Simulation summary

lanthanum cobalt silicide LaCo6Si6 (P6/mmm, #191) | r²SCAN (remark: metallic, and in good metals electrons carry most of the heat) | bulk over shear modulus 1.72 | longitudinal sound speed 6.99 km/s | transverse sound speed 4.00 km/s | mean sound speed 4.44 km/s | Debye temperature 568 K | minimum lattice thermal conductivity 1.5 W/(m K)
Mg14NbSb (Amm2) | r²SCAN | energy of formation 0.03 eV/atom
Mo-Cu compound MoCu5 (P-62m, #189) | LDA | density of states within about 0.2 eV of the Fermi level 0.512 states/eV per atom
molybdenum vanadium selenide Mo2VSe6 (Cm, #8), two-dimensional crystal, 2 monolayers | r2SCAN+rVV10 | work function 5.45 eV
CePdIn5 (P4/mmm) | r²SCAN | mean Bader basin volume (Ce) 22.1 Å³ | mean Bader basin volume (Pd) 21.8 Å³ | mean Bader basin volume (In) 25.0 Å³
copper gold telluride CuAu2Te4 (C2/m, #12), substitutional Se impurity at the Te site (7-fold site), 1 out of 16 | optB88-vdW | density of states within about 0.4 eV of the Fermi level 0.482 states/eV per atom
Ba5In3Ga2Sn (P-6m2) | r²SCAN | states at the Fermi level per eV per atom of its element (Sn 5p) 0.33
Y2Fe5Al5 (Pmmm) | r²SCAN | elastic constant (C44) 44.2 GPa | elastic constant (C55) 71.7 GPa | elastic constant (C66) 78.7 GPa
monoclinic zinc tungstate | HSE | electronic permittivity 4.53 | refractive index 2.13 | birefringence 0.140 | reflectance below the gap 0.130 | electronic polarisability 8.48 Å³ per formula unit; vs measured: refractive index 2.2
gallium vanadium bromide Ga2VBr8 (C2/m, #12) | r2SCAN+U+rVV10 | field gradient Vzz (Ga) -3.99 ×10²¹ V/m² | field gradient's asymmetry (Ga) 0.56 | quadrupole coupling size (Ga) 16.5 MHz | highest NQR line (Ga) 8.67 MHz | field gradient Vzz (V) 0.75 ×10²¹ V/m² | field gradient's asymmetry (V) 0.00
Sr-Pt-Zn compound SrPt2Zn (R-3m, #166) | r²SCAN | reflectance (450 nm) 52 % | reflectance (550 nm) 53 % | reflectance (633 nm) 51 % | reflectance (650 nm) 52 %
NiPtZn2 (Fm-3m) | r²SCAN | site moments (Ni) 0.32 μB | site moments (Pt) 0.06 μB
Ti-Ru-Ir-Ga compound TiRuIrGa (F-43m, #216) | r²SCAN | vibrational free energy (50 K) 36 meV/atom | vibrational free energy (100 K) 34 meV/atom | vibrational free energy (200 K) 19 meV/atom | vibrational free energy (298 K) -6 meV/atom | vibrational free energy (600 K) -125 meV/atom | vibrational free energy (1000 K) -341 meV/atom
yttrium rhodium telluride YRhTe (F-43m, #216) | r²SCAN | lowest optical phonon at the zone centre (negative if imaginary) 136.0 cm⁻¹ | mean lattice thermal conductivity at 300 K 6.991 W/(m K) | mean lattice thermal conductivity at 300 K with a single isotope of each element 7.101 W/(m K)
ZnAl2Te4 (I-4) | r2SCAN + SOC | valence split off energy 0.81 eV | valence spin splitting 0.00 meV | conduction spin splitting 4 meV | conduction spin splitting coefficient α 0.19 eV Å
cesium osmium nitride Cs3OsN3 (P6_3/m, #176) | HSE | calculated band gap 3.21 eV
ScVO2(SeO3)2 (P2_1/c, #14) | r²SCAN | electrons per atom (filled shells, O 2p) 4.8 | band centre from the valence band top (filled shells, O 2p) -2.57 eV
barium cadmium tungsten oxide Ba2CdWO6 (I4/m, #87) | PET-OMAD-S (machine-learned potential) (remark: without LO-TO splitting) | top optical phonon 809 cm-1; vs measured: Ba2CdWO6 (Fm-3m): highest zone-centre phonon 845 cm⁻¹ (powder, Raman)
Ba3NdRu2O9 (P63/mmc), Ba and Nd on each other's sites, charge: 0 | r²SCAN | energy to exchange two nearby atoms 2.44 eV
Al3AsSe3 (Cm, #8) | r2SCAN and r2SCAN+rVV10 (remark: signs depend on the cell's orientation) | electrons' part of the Pockels coefficient (r42) 1.21 pm/V | electrons' part of the Pockels coefficient (r11) -1.96 pm/V | electrons' part of the Pockels coefficient (r23) 1.19 pm/V | electrons' part of the Pockels coefficient (r31) 0.95 pm/V | electrons' part of the Pockels coefficient (r53) 0.94 pm/V | electrons' part of the Pockels coefficient (r51) -0.82 pm/V
hafnium nickel ruthenium boride HfNiRu2B (P4/mmm, #123) | r2SCAN + SOC | orbital moments (spins along a, Hf) -0.005 μB
C20H24N4O8 (P-1, #2) | r2SCAN+rVV10 | energy above hull 167 meV/atom | cohesive energy 4.88 eV/atom | density 1.50 g/cm³
B19 TiPd, shear strain of +2.25% between the [001] and [100] directions | SevenNet-l3i5 (machine-learned potential) | energy relative to the unstrained cell 0.214 meV/atom | shear stress 0.193 GPa
La-Mg-Ag compound La5MgAg4 (P4/mmm, #123) | r²SCAN | volume 28.5 Å³/atom